DFT results

As measured, Ni2Y (Fd-3m) has a volume of 15.04 Å³/atom (diffraction). Within GGA-PBEsol, Ni2Y (#227) (compare: elements) is found to have a PBEsol equilibrium volume of 14.72 Å³ per atom and an energy of formation ΔEf (GGA-PBEsol) of -0.439 eV atom⁻¹.